Experimentally, Ge2Sb2Te5 (metastable rock salt, Fm-3m) has a work function of 5.1 eV (film, (111) face, laser photoemission). Within r²SCAN+rVV10, a (20-1)-oriented surface of GST225 (Cm) (outermost layer Te, subsurface Ge) is found to have a vacuum work function of 4.77 eV.

A sheet of TaV3Te8 (R-3m) (2-layer) was studied in LDA, where its vacuum work function equals 5.04 eV.

Within r2SCAN, a (30-34)-oriented surface of Zr6SiB11 (P-62m) is found to have a vacuum work function of 3.91 eV.

Within PBEsol, a (100)-oriented surface of Au3SbBi2 (Cmcm) (film thickness 13.6 Å) is found to have a vacuum work function of 4.25 eV.

Within WC, a (001)-oriented surface of TaNi (P4/nmm) (film thickness 17.3 Å) is found to have a vacuum work function of 3.80 eV.

A (110)-oriented surface of Sc4O5 (I4/m) (outermost layer O, subsurface Sc and O) was studied in r2SCAN, where its vacuum work function equals 2.96 eV.

A (01-11)-oriented surface of Co2Al3 (P-3m1) was studied in r2SCAN, where its vacuum work function equals 4.38 eV.

A (10-11)-oriented surface of holmium diboride (P6/mmm) (outermost layer B, subsurface Ho) was studied in r2SCAN, where its vacuum work function equals 3.30 eV.